La₇Bi₂SbN₂ (I4/mmm, #139) | r2SCAN+rVV10 | wavelength (dip in reflectance): 650 nm | reflectance (dip in reflectance): 26 %
cobalt(II) oxide (F-43m, #216), AFM ↑↑↓↓ | HSE06 (remark: doubtful) | calculated band gap: 2.20 eV
MnPtGeO₆ (P-31c, #163) | r2SCAN+U | rms displacement at 298 K (Mn, c): 0.051 Å | rms displacement at 298 K (Mn, perpendicular to c): 0.050 Å | rms displacement at 298 K (Pt, c): 0.049 Å | rms displacement at 298 K (Pt, perpendicular to c): 0.042 Å | rms displacement at 298 K (Ge, c): 0.059 Å | rms displacement at 298 K (Ge, perpendicular to c): 0.049 Å
LaCu₃Si₂ (C2/m, #12) | r2SCAN | mean Bader basin volume (La): 21.7 Å³ | mean Bader basin volume (Cu): 13.5 Å³ | mean Bader basin volume (Si): 17.9 Å³
SrCu₂Al₂ (I4/mmm, #139) | r2SCAN | shear modulus: 36.4 GPa | Young's modulus: 92.2 GPa | Poisson ratio: 0.27 | density: 4.67 g/cm³ | hydrostatic bulk modulus: 65.5 GPa | universal anisotropy index: 0.50
Sr6Ni5O15 (R32) | r2SCAN+U | mean linear thermal expansion (1000 K): 13.6 ppm/K
NaLiSnF6 (P-31c) | r2SCAN | mean Bader basin volume (Na): 8.4 Å³ | mean Bader basin volume (Li): 2.9 Å³ | mean Bader basin volume (Sn): 9.3 Å³ | mean Bader basin volume (F): 15.9 Å³
BaRuRhGe2 (I-4m2) | r2SCAN | resistivity times mean free path along worst axis: 29.9 ×10⁻¹⁶ Ω m²
CaMn₂PuO₆ (R3, #146) | r2SCAN+U | magnetic moment: 1.20 μB/atom
R-3c Fe2O3(01-12) on P2/c GdTaO4(001) | r2SCAN+rVV10 | work of separation: 2.29 J/m² | shortest distance across: 1.85 Å | interface dipole: -1.07 eV
V₂WSe₄S₂ (P3m1, #156) | r2SCAN+rVV10 | electron mass (in the ab plane): 0.64 m_e
La₂Pd₄Ge₃As (P4mm, #99) | r2SCAN | absorption of a small sphere in water (400 to 700 nm): 21 μm²/μm³ | absorption of a small sphere in water (700 to 1350 nm): 8.8 μm²/μm³
kappa-Zr₉Mo₄P | r2SCAN | states at the Fermi level per eV per atom of its element (Zr 4d): 0.70 | states at the Fermi level per eV per atom of its element (Mo 4d): 0.59 | states at the Fermi level per eV per atom of its element (P 3p): 0.098
AcSi₃N₅ (P2₁2₁2₁, #19) | r2SCAN | electrons per atom (filled shells, Ac 6d): 1.2 | band centre from the valence band top (filled shells, Ac 6d): -2.49 eV | electrons per atom (filled shells, Ac 5f): 0.4 | band centre from the valence band top (filled shells, Ac 5f): -2.43 eV | electrons per atom (filled shells, Si 3p): 1.1 | band centre from the valence band top (filled shells, Si 3p): -4.96 eV
uranium digermanide (Cmmm, #65) | r2SCAN | volume: 21.2 Å³/atom
Ag₂GeS₃ (Cc, #9) | HSE06 | calculated band gap: 1.55 eV [experiment: Ag2GeS3 (Cmc21): band gap = 1.98 eV (optical absorption edge)]
MgMn₃TiO₈ (Cm, #8) | r2SCAN+U shifted to the HSE06 gap | refractive index at 589 nm (nearly perpendicular to the bc plane): 2.16 | refractive index at 589 nm (along b): 2.30 | refractive index at 589 nm (at 7° from c): 2.37
NiAl2S4 (R-3m) | r2SCAN+rVV10 | electron density of states mass: 4.5 m_e | effective density of conduction states at 300 K: 2.4e+20 per cm³ | distance to the next conduction band of its spin: 0.11 eV | hole mass: 1.0 m_e | hole density of states mass: 2.9 m_e | effective density of valence states at 300 K: 1.2e+20 per cm³
ZnAl2O4 spinel (Fd-3m) | RPBE | static dielectric constant: 9.9 [experiment: static permittivity = 8.5 (spinel, ceramic, microwave frequency)]
PbZrO3 (Cm), (010) surface, ending in O over O and 2 Zr, from the bulk band edges | r2SCAN | surface ionization energy: 5.65 eV
SrNiPdAs₂ (I-4m2, #119) | r2SCAN | interband ε2 (0.5 eV): 26 | interband ε2 (0.75 eV): 16 | interband ε2 (1 eV): 10 | interband ε2 (1.25 eV): 19 | interband ε2 (1.5 eV): 15 | interband ε2 (2 eV): 12
YAuIn (P63/mmc) | r2SCAN | resistivity times mean free path along worst axis: 15.8 ×10⁻¹⁶ Ω m²
ZnGeP₂ (110)/AlP (110) heterojunction | r2SCAN+rVV10 with dielectric-dependent hybrid r2SCAN band edges (remark: not checked against measurements) | valence offset (film less substrate): 0.83 eV | conduction offset (film less substrate): 0.16 eV
AgCuSnTe3 (P21/m), (001) surface, ending in CuTe over CuTe and, on the other side, ending in Sn over AgTe2 | r2SCAN+rVV10 | mean surface energy: 0.29 J/m² | mean tensile surface stress averaged over directions: 0.3 N/m